At the r²SCAN+rVV10 level, Ba6Pt2Au (space group P-31m) shows a reflectance (λ = 450 nm) of 35 %, a reflectance (λ = 550 nm) of 50 %, a reflectance (λ = 633 nm) of 56 % and a reflectance (λ = 650 nm) of 56 %.
At the GGA-PBEsol level, LaCo4Ga (space group Cmmm) shows a cell volume per atom of 14 Å^3/atom.
At the MACE-MPA-0 (machine-learned potential) level, InB3AsBi3 (space group Amm2) shows a lowest q = 0 optical phonon frequency ν_opt (minus sign if imaginary) of 51.20 cm⁻¹.
According to r²SCAN+rVV10, K2MgGeTe4 (space group I-42m) has a formation energy per atom of -0.9 eV per atom.
According to HSE06+BSE, a sheet of ScInS3 (space group Cmc21) (1 layer) has a binding energy E_b of the lowest-energy direct exciton of 0.653 eV and an optical gap (lowest bright exciton) of 2.717 eV.
At the r²SCAN level, Ga4AlInN6 (space group Cmmm) (-0.8% uniaxial strain along [001]) shows a lowest q = 0 optical phonon frequency ν_opt (minus sign if imaginary) of 101.3 cm⁻¹.
At the r²SCAN level, Sr3Si4 (space group Immm) shows a DOS at E_F of 0.52 per eV per atom.
According to r²SCAN, ScPtAl5 (space group P4/mmm) has a DOS at E_F of 0.29 per eV per atom.
According to r²SCAN, Mn2FeGe3(001) surface (space group Cmmm) has a work function φ of 4.9 eV.
At the r²SCAN level, the (100) surface of cubic ReO3 (space group Pm-3m) shows a γ_surf of 0.9 J/m².
At the r²SCAN+rVV10 level, Y2ZnAs2Se (space group R3m) shows a cell volume per atom of 24 Å^3/atom.
At the r²SCAN level, ThRu3B2 (space group P6/mmm) shows a cell volume per atom of 14 Å^3/atom. When it is measured, the volume is 13.54 Å³/atom (diffraction).
According to HSE, MgMnSiO4 olivine has a largest sphere-integrated Mn moment magnitude of 4.25 μ_B.
According to r²SCAN+rVV10, CaYbAsCl (space group R3m) has a worst-axis ρ_0λ of 240 ×10⁻¹⁶ Ω m².
At the r²SCAN level, Rb2Li2GeO4 (space group P-1) shows a highest infrared-active longitudinal optical mode frequency of 793 cm⁻¹.
At the r²SCAN level, Na4In3RuO8 (space group R-3m) shows a formation energy per atom of -1.7 eV per atom.
At the r²SCAN+rVV10 level, cubic Sc3InN (100) on top of cubic potassium chloride (100), coincidence cell 2 (remark: this method failed a lab check: work of separation) shows an interface separation energy of 0.299 J/m².
According to GGA-PBEsol, Hf3Zr2CN4 (space group I4/mmm) has an a of 3.213 angstrom, a lattice parameter c of 22.74 angstrom, a density of 11.12 g/cm^3, a mean nearest-neighbour (NN) spacing of 2.256 angstrom and a shortest interatomic distance d_min of 2.242 angstrom.
According to r²SCAN, KPrP4O12 (space group C2/c) has an electric field gradient V_zz at K of -0.93 ×10²¹ V/m², an EFG asymmetry parameter η at the K site of 0.50, an unsigned quadrupole coupling constant (QCC) of K of 1.35 MHz and a position of the highest-frequency peak in the potassium NQR spectrum of 0.703 MHz.
At the GGA-PBEsol level, GaAlTe2 (space group Pnma) shows a bulk elastic modulus of 32 GPa.
At the r²SCAN level, Co13Ir2(11-2) surface (space group P-1) (Co13Ir2 termination above Co13Ir2) shows a γ_surf of 2.3 J/m².
According to WC, NdRh2P2 (space group P4/nmm) has a magnetization M of 0.6 μB/atom.
According to HSE, a nearest-neighbor N_O–Sn_Ga pair in InGaZnO4 (space group P2/m) (an ordered alloy) has a pair binding energy for Fermi level in the middle of the gap (positive if bound) of 0.19 eV, a pair binding energy for Fermi level at the conduction band minimum (positive if bound) of 0.81 eV and a pair binding energy for neutral pair from neutral constituents (positive if bound) of 1.68 eV.
According to r²SCAN, Ca2YZn3 (space group Cmmm) has a shear modulus μ of 30.2 GPa, an E of 73.8 GPa, a Poisson ratio of 0.22, a density of 4.27 g/cm^3, a hydrostatic bulk modulus of 44.5 GPa and a universal anisotropy of 0.47.
At the r²SCAN level, Hf3Zn3N (space group Fd-3m) (at 600 K) shows a percentage ratio of third-order to harmonic forces under classical thermal sampling of 20, a percent 4-phonon contribution to τ⁻¹ of heat-carrying phonons of 10 and a coherence contribution to lattice thermal conductivity in percent of 13.
According to HSE, LiCdAlTe3 (space group Cm) has a cell volume per atom of 32 Å^3/atom.
According to r²SCAN+rVV10, tetragonal molybdenum dioxide (100) on top of tetragonal Ba2ZrO4 (110) (remark: this method failed a lab check: work of separation) has an interface separation energy of 1.50 J/m².
According to r²SCAN with HSE06 band edges, the Cl_O defect in topaz-type Al2GeO4F2 (site 4c at 0.03 0.25 0.28) has a zero-phonon line for hole capture in charge state 0 of 4.63 eV, an E_rel (h⁺ capture at q = 0) of 2.02 eV, an average phonon energy ⟨ħω⟩ for hole trapping at a defect of charge 0 of 54 meV, a lower bound to the Huang-Rhys S factor for hole capture at a centre in charge state 0 of 37.7, a classical activation barrier to radiationless hole capture at a centre of charge 0 of 0.85 eV and a PL band maximum ħω_max for radiative capture of a VBM hole in charge state 0 of 2.61 eV.
At the r²SCAN+rVV10 level, hexagonal AuSn (10-10) on top of monoclinic tantalum diarsenide (20-1) shows an interface separation energy of 1.41 J/m², a closest atomic contact across the interface of 2.60 angstrom and a contact potential of -0.820 eV.
According to r²SCAN+rVV10 with HSE06 band edges, columbite calcium metaniobate (100)/rhombohedral Ba3As2O8 (0001) has a valence-band edge of CaNb2O6 above that of Ba3As2O8 of 0.69 eV and a conduction-band edge of CaNb2O6 above that of Ba3As2O8 of -0.30 eV.
According to r²SCAN+rVV10, KWO3(10-10) surface (space group P63/mmc) has a work function φ of 2.8 eV.
At the r²SCAN+rVV10 level, BaYAgTe3 (space group Cmcm) (at 300 K) shows a κ-weighted median phonon group velocity for transport along the least conductive direction of 1.5 km s⁻¹ and a median relaxation time of heat-carrying phonons along the lowest-κ direction of 26 ps.